Computed values

[r2SCAN meta-GGA] AgRu₃Fe₃ [Pmm2, no. 25]: volume = 13.5 Å³/atom
[r2SCAN meta-GGA] Ta₄HfC₄P [I4/mmm, no. 139]: volume = 12.4 Å³/atom
[r2SCAN meta-GGA] In₂Ni₉Sc [R3̄m, no. 166]: volume = 13.0 Å³/atom
[r2SCAN+D4] RbBrF [I4/mmm, no. 139]: volume = 26.4 Å³/atom
[r2SCAN+SOC] IrNiRu₂Sr₂As₄ [C222, no. 21]: volume = 19.7 Å³/atom
[PET-OMat-S (machine-learned potential)] SnCa₂N₂ [C2/m, no. 12]: volume = 17.3 Å³/atom
[MS-B86bl] Sc₆Mg₂O [Fm3̄m, no. 225], 1.5 GPa: volume = 21.0 Å³/atom
[EAM (force field)] CuCo₂Zr₃ [P4/mmm, no. 123]: volume = 16.1 Å³/atom
[r2SCAN+U] CuMnFeO4 [P4122]: volume = 10.5 Å³/atom
[GGA-PBEsol] PtRhV₂ [Cmmm, no. 65]: volume = 13.6 Å³/atom
[r2SCAN meta-GGA] Nb₂Ta₂SiC₂ [R3m, no. 160]: volume = 14.0 Å³/atom
[GGA-PBEsol] TiBaAs₂S₈ [P3̄, no. 147]: volume = 22.1 Å³/atom
[r2SCAN meta-GGA] PtMgPb₃Te₅ [R3m, no. 160]: volume = 29.9 Å³/atom
[r2SCAN meta-GGA] Co₅Sr₂B₄ [Fmmm, no. 69]: volume = 12.0 Å³/atom
[PBE+D3] monoclinic copper(II) fluoride: volume = 12.0 Å³/atom; vs experiment: volume 11.45 Å³/atom (diffraction)
[r2SCAN+U+rVV10] Ni₂MgCl₆ [C2/m, no. 12]: volume = 20.6 Å³/atom
[r2SCAN meta-GGA] Hf3NbSn2C2 [P3m1]: volume = 16.9 Å³/atom
[PET-OMat-S (machine-learned potential)] SnAlZn₂Ba [Fmm2, no. 42]: volume = 24.8 Å³/atom
[GGA-PBEsol] CdNaCs₂F₆ [Fm3̄m, no. 225], ε_biax = +3.6% in the (001) plane: volume = 18.5 Å³/atom
[r2SCAN meta-GGA] BiAu₂Na₄As [Amm2, no. 38]: volume = 24.6 Å³/atom
[GGA-PBEsol] ordered PbSnSe₀.₅Te₁.₂₅S₀.₂₅ [C2/m, no. 12]: volume = 30.0 Å³/atom
[DFT-LDA] Ir₃Os [Cmmm, no. 65]: volume = 13.8 Å³/atom
[r2SCAN meta-GGA] Na2Nb2SeS3 [P3m1]: volume = 18.5 Å³/atom
[r2SCAN+rVV10] Sr2HgAs2 [Cmc21]: volume = 28.4 Å³/atom
[r2SCAN meta-GGA] Cs2PdTeO6 [P-3m1]: volume = 19.2 Å³/atom
[r2SCAN meta-GGA] Hf₄Ca₄O₁₁ [Pm, no. 6]: volume = 13.4 Å³/atom
[r2SCAN meta-GGA] Y3Pt8Ga3 [Pm-3m]: volume = 19.0 Å³/atom
[r2SCAN meta-GGA] Pt₃NiTl₂Se₆ [P3̄m1, no. 164]: volume = 22.9 Å³/atom
[r2SCAN meta-GGA] AlMoFe₂ [Fm3̄m, no. 225]: volume = 13.0 Å³/atom
[r2SCAN+rVV10] C₂H₆ClN₅O₄ [P1̄, no. 2]: volume = 9.4 Å³/atom; vs experiment: volume 9.80 Å³/atom (150 K, diffraction)
[r2SCAN meta-GGA] potassium pyrosulfate [C2/c, no. 15]: volume = 14.9 Å³/atom; vs experiment: volume 14.95 Å³/atom (diffraction)
[r2SCAN meta-GGA] In₆PtRhBa₂ [Immm, no. 71]: volume = 28.2 Å³/atom